Computed values

Sc3In2N5 [R-3m] | PET-OMat-S+D3(BJ) (machine-learned potential) | c44 96.45 GPa | Poisson's ratio (Voigt–Reuss–Hill average) 0.246 | longitudinal wave speed cL in a polycrystal 7.453 km/s | transverse elastic wave velocity in the polycrystal 4.327 km/s | Debye temperature derived from elastic moduli 627.8 K
cubic F₂Sr [Fm3̄m] | GGA-PBEsol | c44 31.79 GPa | Poisson's ratio (Voigt–Reuss–Hill average) 0.299 | longitudinal wave speed cL in a polycrystal 5.257 km/s | transverse elastic wave velocity in the polycrystal 2.816 km/s | Debye temperature derived from elastic moduli 371.6 K; vs expt.: C44 = 32.91 GPa (fluorite, single crystal, 77 K, ultrasonic), Poisson's ratio = 0.287 (300 K, Hill average of single-crystal elastic constants), longitudinal speed of sound = 5.435 km/s (fluorite), transverse speed of sound = 2.84 km/s (fluorite, polycrystal), Debye temperature = 380 K (from elastic constants, ultrasonic elastic constants at low temperature)